We ran DFT-HSE06 on a defect pair of an interstitial Li atom and substitutional Al in germanium and found that its binding energy for Al_Ge′ + Li_i^{•} → (Al_Ge-Li_i)^{×} (energy released on pairing) is 0.34 eV.
We ran DFT-r2SCAN on Rh5FeMn4 in P4/mmm and found that its ε2 at 0.5 eV excluding the intraband (Drude) term is 56, its ε2 at 0.75 eV excluding the intraband (Drude) term is 22, its ε2 at 1 eV excluding the intraband (Drude) term is 16, its ε2 at 1.25 eV excluding the intraband (Drude) term is 23, its ε2 at 1.5 eV excluding the intraband (Drude) term is 29 and its ε2 at 2 eV excluding the intraband (Drude) term is 22.
When Ni3Se8 in R-3 is calculated with DFT-r2SCAN, the density ρ is 6.30 g/cc, the decomposition energy (negative if stable) is 31 meV/atom, the cohesion energy is 3.34 eV per atom and the DOS at the Fermi level is 0.38 per eV per atom.
When MgAs2O6 in P63/mcm is calculated with DFT-r2SCAN (remark: without LO-TO splitting), the highest-frequency Γ mode without LO–TO splitting is 799 cm⁻¹.
When AlGd in Cmcm is calculated with DFT-r2SCAN, the Vzz(Gd) is -8.99 ×10²¹ V/m², the EFG asymmetry (Gd) is 0.92, the absolute value of the nuclear quadrupole coupling constant of gadolinium is 276 MHz and the highest nuclear quadrupole resonance frequency of gadolinium is 156 MHz.
When C6H14Te5 in C2 (3 GPa) is calculated with HSE06+BSE, the Eb (lowest direct exciton) is 0.584 eV and the excitation energy of the lowest-lying bright excitonic state is 2.464 eV.
We ran PET-MAD-S 1.6 (machine-learned potential) on M-type LuTaO4 in C2/c (-1% uniaxial strain along [001]) and found that its strain-induced change in total energy is 1.083 meV/atom and its axial stress under uniaxial loading (tensile positive) is -2.886 GPa.
When cuprous thiocyanate in Pbca is calculated with optB86b-vdW, the unit cell dimension a is 6.575 Å, the b is 11.014 Å and the unit-cell parameter c is 7.125 Å. As measured, CuSCN (Pbca) has a = 6.662, b = 10.994, c = 7.224 Å (diffraction, on the paper's own axes).
When TlSbP2S6 in P21 is calculated with r2SCAN+rVV10, the energy separation between the two highest valence bands is 0.00 eV.
We ran DFT-r2SCAN on Al3Ni4Li in P4/mmm and found that its CIELAB lightness L* is 75, its CIELAB red-green coordinate a* is 7, its CIE 1976 b* coordinate is 4 and its metric chroma C*ab is 8.
When Ir3Ti5 in P4/mmm is calculated with DFT-r2SCAN, the formation enthalpy is -0.82 eV per atom.
When RuY2O6 in P21/c (temp. 300 K) is calculated with DFT-r2SCAN, the intragrain lattice thermal conductivity along a for a grain size of 100 nm is 2.4 W/(m K), the intragrain lattice thermal conductivity along b for a grain size of 100 nm is 2.6 W/(m K) and the phonon thermal conductivity in the c direction inside one 100 nm grain is 2.0 W/(m K).
When ScBiAg2S4 in P2/m is calculated with HSE06 + spin-orbit coupling, the intrinsic σ/τ along the most conductive axis at 600 K is 0.00011 ×10¹⁸ per Ω m s, the intrinsic σ/τ along the most conductive axis at 900 K is 0.0096 ×10¹⁸ per Ω m s, the second-highest principal conductivity over scattering time at 600 K without doping is 6.2e-05 ×10¹⁸ per Ω m s, the second-highest principal conductivity over scattering time at 900 K without doping is 0.0068 ×10¹⁸ per Ω m s, the σ/τ (no doping, third principal direction, T = 600 K) is 3.3e-05 ×10¹⁸ per Ω m s and the σ/τ (no doping, third principal direction, T = 900 K) is 0.0040 ×10¹⁸ per Ω m s.
We ran r2SCAN+rVV10 on NpInNa2Cl8 in P-1 and found that its absolute local spin moment on Np including SOC is 3.53 Bohr magnetons and its total spin moment (SOC included) is 3.88 μB per formula unit.
We ran DFT-HSE06 on In2BiLaO6 in P-6m2 and found that its volume is 15.4 Å^3/atom.
We ran r2SCAN+rVV10 on rock-salt MgO (100)/cubic PbTe (100) and found that its ideal work of separation (W_sep) is 0.406 J/m², its shortest distance across the interface is 3.27 Å and its interface dipole barrier is -0.431 eV.
We ran DFT-r2SCAN on SnIr6Mg5 in Cmmm and found that its ε2 at 3 eV excluding the intraband (Drude) term is 9.9 and its ε2 at 5 eV excluding the intraband (Drude) term is 6.3.
When Al12Mn7 in P-1 is calculated with DFT-r2SCAN, the mean Bader charge on manganese atoms is -1.21 e and the mean Bader charge on aluminum atoms is 0.71 e.
We ran r2SCAN+rVV10 on orthorhombic AlGaN2 (010) [wurtzite (10-10)]/cubic LiCl (100) and found that its ideal work of separation (W_sep) is 0.691 J/m², its shortest distance across the interface is 1.98 Å and its interface dipole barrier is 0.544 eV.
When SnP2Se3S3 in R3 is calculated with r2SCAN and r2SCAN+rVV10 (remark: signs depend on the cell's orientation), the Pockels coefficient r33 is 4.15 pm/V, the Pockels coefficient r22 is -3.22 pm/V, the Pockels coefficient r11 is -1.75 pm/V, the Pockels coefficient r13 is 0.37 pm/V, the Pockels coefficient r51 is 0.13 pm/V and the Pockels coefficient r41 is 0.12 pm/V.
When ScHf2TaC4 in P2/m is calculated with DFT-r2SCAN (remark: metallic, and in good metals electrons carry most of the heat), the B/G is 1.29, the vl is 6.81 km s⁻¹, the shear wave velocity is 4.21 km s⁻¹, the vm is 4.64 km s⁻¹, the characteristic Debye temperature Θ is 602 K and the minimum lattice thermal conductivity κ_min is 1.6 W/(m K).
When a P atom occupying an O lattice site (next to 3 Mg and 1 Ti) in inverse spinel dimagnesium titanate in Imma (1/16 substitution) is calculated with PBEsol+U, the calculated widest band gap in the vicinity of the Fermi level is 0.861 eV and the calculated HOMO-LUMO gap is 0.000 eV.
When SnZnCu2Te3Se in Cm (temp. 300 K) is calculated with r2SCAN+rVV10, the lattice thermal conductivity along the a axis is 8.3 W/(m K), the κL along b is 8.1 W/(m K) and the LTC along the c-axis is 7.7 W/(m K).
When FeCr2V3 in P4/mmm is calculated with DFT-r2SCAN, the average interband ε₂ between 800 and 2500 nm is 33.
When Y2RaSi2S8 in Cc is calculated with DFT-r2SCAN, the convex hull distance ΔE_hull is 6 meV/atom, the cohesion energy is 4.97 eV per atom, the density ρ is 3.76 g/cc and the energy of formation including the spin-orbit interaction is -1.684 eV per atom.
When Zn3Pt2Mg2 in C2/m is calculated with DFT-r2SCAN, the worst-axis resistivity scaling figure of merit ρ0 × λ is 13.5 ×10⁻¹⁶ Ω m².
We ran DFT-r2SCAN on Hf2TiNi3PdAs4 in Pm and found that its DOS at EF with SOC is 0.13 per eV per atom.
When MgPtIn in P-62m is calculated with DFT-r2SCAN, the Vzz(Mg) is -0.53 ×10²¹ V/m², the EFG asymmetry (Mg) is 0.34, the absolute value of the nuclear quadrupole coupling constant of magnesium is 2.55 MHz, the highest nuclear quadrupole resonance frequency of magnesium is 0.749 MHz, the Vzz(In) is 7.34 ×10²¹ V/m² and the EFG asymmetry (In) is 0.91.
We ran DFT-HSE06 on Al on Sn's site in BaAg2SnSe4 in I222 and found that its ε(0/-1) − Ev is 0.03 eV and its Ec − ε(0/-1) is 0.83 eV.
When a random alloy of CuIn0.5Rh0.5O2 in R-3m is calculated with DFT-HSE06, the calculated energy gap is 2.47 eV.
We ran r2SCAN + spin-orbit coupling on ordered GeTe0.75Se0.25 in R3m (remark: The undoped crystal's own electrons and holes change the coefficient by 10 μV/K or more up to 10¹⁹ per cm³ at 600 K and up to 10²⁰ at 900 K, and the second set's often at heavier doping and lower temperature too. Those values hang on the gap, and on giving electrons and holes the same relaxation time. r2SCAN usually makes a gap too narrow. HSE06 gives these bands a gap of 0.42 eV) and found that its intrinsic carrier concentration at room temperature is 7.7e+16 cm⁻³, its intrinsic carrier concentration at 600 K is 3.4e+18 cm⁻³ and its intrinsic carrier concentration at 900 K is 1.6e+19 cm⁻³.
When an isolated Sb solute atom in Cu2Y in Imma is calculated with DFT-r2SCAN (remark: it replaces Cu; with a chemical potential of -0.25 eV for the replaced atom), the solution enthalpy referenced to the pure solute element is -1.45 eV.